Tm6UO12 (R-3), Nb on U's site by r²SCAN with HSE06 band edges → unpaired electrons (charge +1) 0.00, unpaired electrons (charge 0) 1, unpaired electrons (charge -1) 0.00
PdTcBr6 (C2/m) by r²SCAN+rVV10 → energy above hull 45 meV/atom, cohesive energy 2.96 eV/atom, density 4.87 g/cm³
Mn2SiO4 (Pnma) by vdW-DF-cx → lattice constant a 10.473 Å, lattice constant b 6.240 Å, lattice constant c 4.897 Å; vs lab value: a = 10.6, b = 6.258, c = 4.903 Å (diffraction, on the paper's own axes)
P4/nmm BiOCl(001) on P4/nmm SnO(001) by r²SCAN+rVV10 → work of separation 0.380 J/m², shortest distance across 3.70 Å, interface dipole 0.335 eV